Computed values

AgNiBa$_2$N (space group P4/mmm)
functional: DFT-r2SCAN
energy above the convex hull: 42 meV/atom
crystal binding energy relative to isolated atoms: 3.69 eV atom⁻¹
density of states at the Fermi level: 0.43 per eV per atom
unenhanced Sommerfeld coefficient γ: 5.05 mJ/(mol K²)
volumetric mass density: 6.31 g cm⁻³

zircon-type yttrium vanadate (YVO4)
functional: DFT-PBEsol
average linear CTE at 300 K: 3.815 10⁻⁶/K
mode-averaged Grüneisen parameter at T = 300 K: 0.664
constant-pressure heat capacity at 300 K: 111.78 J/(mol K)
298.15 K entropy: 115.50 J/(mol K)
experiment: linear thermal expansion coefficient 7.3 10⁻⁶/K, heat capacity 104 J/(mol K) (single crystal, 300 K)

RhPtAuIn (space group F-43m)
functional: DFT-r2SCAN
energy above the convex hull: 74 meV/atom
crystal binding energy relative to isolated atoms: 4.49 eV atom⁻¹
density of states at the Fermi level: 0.19 per eV per atom
unenhanced Sommerfeld coefficient γ: 1.84 mJ/(mol K²)
volumetric mass density: 15.36 g cm⁻³
formation energy with SOC: -0.250 eV atom⁻¹

CuVTi (space group P4/nmm)
functional: r²SCAN+DMFT at 600 K with a fixed double counting
DMFT magnetic-ion character of the band-edge states (lesser of the two edge values, 0 if there is no gap or a broad band defines it): 0.00 %
electronic heat capacity coefficient by DMFT: 8.1 mJ/(mol K²)

In$_3$AgLa$_2$ (space group Pmm2)
functional: DFT-r2SCAN
energy above the convex hull: 26 meV/atom
crystal binding energy relative to isolated atoms: 3.59 eV atom⁻¹
density of states at the Fermi level: 0.57 per eV per atom
unenhanced Sommerfeld coefficient γ: 8.04 mJ/(mol K²)
volumetric mass density: 7.32 g cm⁻³

VSc$_2$CoN$_4$ (space group P2$_1$/c)
functional: PET-MAD, harmonic, on a structure that the potential relaxed and DFT didn't
first phononic band gap edge ratio from a machine-learned interatomic potential (upper/lower, 1 when there is no gap): 1.01
zero-point vibrational energy (ZPVE) from a machine-learning interatomic potential: 71.8 meV/atom
harmonic lattice entropy at 298 K from ML force field phonons: 128.0 J/(mol K)

CuIrZrMg (space group F$\bar{4}$3m)
functional: DFT-r2SCAN
energy above the convex hull: 50 meV/atom
crystal binding energy relative to isolated atoms: 5.10 eV atom⁻¹
density of states at the Fermi level: 0.61 per eV per atom
unenhanced Sommerfeld coefficient γ: 5.72 mJ/(mol K²)
volumetric mass density: 9.47 g cm⁻³
formation energy with SOC: -0.490 eV atom⁻¹

Mg14MnAl (space group Amm2)
functional: DFT-r2SCAN
energy above the convex hull: 65 meV/atom
crystal binding energy relative to isolated atoms: 1.90 eV atom⁻¹
density of states at the Fermi level: 0.40 per eV per atom
unenhanced Sommerfeld coefficient γ: 15.2 mJ/(mol K²)
volumetric mass density: 2.04 g cm⁻³

Hf$_{0.42}$Al$_{0.22}$La$_{0.19}$Zr$_{0.17}$O$_{1.79}$ glass
functional: r²SCAN+rVV10
remark: a learned potential made the glass
vibrational contribution to the entropy at 300 K: 2.36 k_B per atom
phonon zero-point energy: 68.9 meV/atom

Ta5Ga2Sn (space group I4/mcm)
functional: DFT-r2SCAN
energy above the convex hull: 12 meV/atom
crystal binding energy relative to isolated atoms: 6.33 eV atom⁻¹
density of states at the Fermi level: 0.44 per eV per atom
unenhanced Sommerfeld coefficient γ: 8.24 mJ/(mol K²)
volumetric mass density: 13.87 g cm⁻³
formation energy with SOC: -0.256 eV atom⁻¹

rocksalt caesium fluoride (CsF)
functional: PET-OMAD-S (machine-learned potential)
average linear CTE at 300 K: 36.78 10⁻⁶/K
mode-averaged Grüneisen parameter at T = 300 K: 1.816
constant-pressure heat capacity at 300 K: 51.56 J/(mol K)
298.15 K entropy: 94.02 J/(mol K)
experiment: linear thermal expansion coefficient 31.7 10⁻⁶/K, Grüneisen parameter 1.49 (298.15 K, thermodynamic), heat capacity 51.1 J/(mol K) (298 K), standard entropy 92.8 J/(mol K) (298.15 K, evaluated compilation)

Sr2Ni4InAs3 (space group P-4m2)
functional: DFT-r2SCAN
energy above the convex hull: 98 meV/atom
crystal binding energy relative to isolated atoms: 3.92 eV atom⁻¹
density of states at the Fermi level: 0.66 per eV per atom
unenhanced Sommerfeld coefficient γ: 15.7 mJ/(mol K²)
volumetric mass density: 6.97 g cm⁻³

Zn$_5$AgCu$_4$ (space group P4/mmm)
functional: DFT-r2SCAN
energy above the convex hull: 14 meV/atom
crystal binding energy relative to isolated atoms: 2.67 eV atom⁻¹
density of states at the Fermi level: 0.25 per eV per atom
unenhanced Sommerfeld coefficient γ: 5.8 mJ/(mol K²)
volumetric mass density: 8.76 g cm⁻³

AuAl with 4 of 12 Au atoms replaced by Pt
functional: DFT-r2SCAN
relative formation volume ΔV$_f$/V$_{elements}$: 2.00 %
formation energy (E$_{form}$): -0.632 eV/atom
energy relative to competing phases: 0.033 eV/atom

bismuth metasilicate (Bi$_2$SiO$_5$) (space group C2/c)
functional: DFT-r2SCAN
constant-volume heat capacity (Cv, 50 K): 42.4 J/(mol K)
constant-volume heat capacity (Cv, 100 K): 81.6 J/(mol K)
constant-volume heat capacity (Cv, 200 K): 127.2 J/(mol K)
constant-volume heat capacity (Cv, 298 K): 152.8 J/(mol K)
constant-volume heat capacity (Cv, 600 K): 183.2 J/(mol K)
constant-volume heat capacity (Cv, 1000 K): 192.8 J/(mol K)

SrAgSn (space group Pnma)
functional: DFT-r2SCAN
energy above the convex hull: 33 meV/atom
crystal binding energy relative to isolated atoms: 3.19 eV atom⁻¹
density of states at the Fermi level: 0.54 per eV per atom
unenhanced Sommerfeld coefficient γ: 3.81 mJ/(mol K²)
volumetric mass density: 6.40 g cm⁻³
formation energy with SOC: -0.547 eV atom⁻¹